Simulation summary

With Meep, on r²SCAN+rVV10, we obtain for Sn4Pd2Pr (Cmcm) a wire-grid extinction ratio at 365 nm of 29.4 dB and a wire-grid transmittance at 365 nm of 66 %.

With DD-RSH-CAM, we obtain for a Ba-on-Mg antisite defect in MgBaO2 (Cmcm) a transition level above valence band (+1/0) of 1.85 eV and a transition level below conduction band (+1/0) of 4.38 eV.

With r²SCAN with HSE06 band edges, we obtain for substitutional Te on the Sb site in Sr3SbBO3 (P63/mmc) an emission width at 300 K (hole capture at charge 0) of 0.37 eV.

With r2SCAN, we obtain for Zn4Cu2Pd (I4/mmm) a nearest neighbours (Cu–Zn) of 2.54 Å and a nearest neighbours (Pd–Zn) of 2.54 Å.

With r²SCAN with HSE06's shift, we obtain for a-Ge17Te32S51 (remark: a learned potential made the glass; this method failed a lab check: Tauc gap, between like materials) a computed Tauc gap of 1.160 eV.

With PBEsol, we obtain for Sn2Ge3Se5 (Immm) a volume of 23.4 Å³ per atom.

With r2SCAN, we obtain for In3Ag8La (P3m1) a permittivity at 633 nm (ε1) of -19 and a permittivity at 633 nm (ε2) of 18.

With r2SCAN, we obtain for Co7Th2 (R-3m) a volume of 14.9 Å³ per atom. In the lab, Co7Th2 (P63/mmc) shows a volume of 14.98 Å³/atom (diffraction).

With r2SCAN, we obtain for KSrBO3 (P63/mmc) a nearest neighbours (B–O) of 1.39 Å, a nearest neighbours (Sr–O) of 2.50 Å and a nearest neighbours (K–O) of 2.82 Å.

Calculations on SnCdK2S4 (I-4) with PBEsol yield a volume of 28.2 Å³ per atom.

With optB88-vdW, we obtain for an isolated sheet of Sn4ZrS2Se8 (Cm) (layer count 2) a surface ionization energy of 6.04 eV.

With r²SCAN+U and HSE06, we obtain for GaNiBi2O6 (R3) an electronic permittivity of 7.23, an ionic permittivity of 23.0, a refractive index of 2.69, a birefringence of 0.317, a reflectance below the gap of 0.210 and an electronic polarisability of 19.7 Å³ per formula unit.

Calculations on AuLaCaSe3 (Cmcm) with r²SCAN+rVV10 yield an energy above hull of 129 meV/atom, a cohesive energy of 4.73 eV/atom, a density of 6.62 g/cm³ and a formation energy with spin-orbit coupling of -1.670 eV/atom.

Calculations on Al2CuO4 (I41/amd) with r²SCAN+U+rVV10 yield a volume of 9.3 Å³ per atom. Experimentally, Al2CuO4 (Fd-3m) has a volume of 9.40 Å³/atom (diffraction).

Calculations on CsBrO4 (I41/amd) with r2SCAN yield a formation energy of -0.44 eV per atom.

Calculations on Al2ZnMn (I4/mmm) with r2SCAN yield a volume of 14.1 Å³ per atom.

Calculations on RuSi (C2/m) with r2SCAN yield a mean on site force constant (Ru) of 236 N/m and a mean on site force constant (Si) of 157 N/m.

With r2SCAN, we obtain for Nb2ZnBa3O9 (P-3m1) a vibrational free energy (50 K) of 55 meV/atom, a vibrational free energy (100 K) of 53 meV/atom, a vibrational free energy (200 K) of 40 meV/atom, a vibrational free energy (298 K) of 20 meV/atom, a vibrational free energy (600 K) of -82 meV/atom and a vibrational free energy (1000 K) of -274 meV/atom.

Calculations on AlPt2La2 (C2/c) with r2SCAN yield a bulk modulus of 96 GPa.

Calculations on AlCu2Ba2 (Immm) with r2SCAN yield a plasma frequency of 3.31 eV, a rms Fermi velocity of 3.86 ×10⁵ m/s, a resistivity times mean free path of 18.6 ×10⁻¹⁶ Ω m², a lowest plasma frequency of 2.54 eV, a highest plasma frequency of 4.16 eV and a resistivity times mean free path along best axis of 13.3 ×10⁻¹⁶ Ω m².

Calculations on Ir2Mn2Ti2GeSi (P-4m2) with r2SCAN yield a magnetic moment of 0.00 μB per atom.

With r²SCAN+U, we obtain for Cu2NiO4 (I41/a) a computed band gap of 0.70 eV.

Calculations on a vacancy on the Sr sublattice in Ruddlesden-Popper TiSr2O4 with r²SCAN with HSE06 band edges yield a unpaired electrons (charge +3) of 1, a unpaired electrons (charge +2) of 0.00, a unpaired electrons (charge +1) of 1, a unpaired electrons (charge 0) of 0.00 and a unpaired electrons (charge -2) of 0.00.

Calculations on Ir7Ta (Fm-3m) with r2SCAN yield a rms displacement along one axis at 298 K (Ta) of 0.049 Å and a rms displacement along one axis at 298 K (Ir) of 0.049 Å.